* orthorhombic CaLuYO4 in Pnma: PBEsol ΔSCF, scaled to measurement estimated energy of the first Ce³⁺ 4f–5d absorption band 2.86 eV
* monoclinic Ba2SrCa2Si2N6 in C2/c: r²SCAN+U ΔSCF, scaled to measurement estimated energy of the first Ce³⁺ 4f–5d absorption band 1.54 eV
* RbBaCaH3S in P4/nmm: PBEsol ΔSCF, scaled to measurement estimated energy of the first Ce³⁺ 4f–5d absorption band 2.15 eV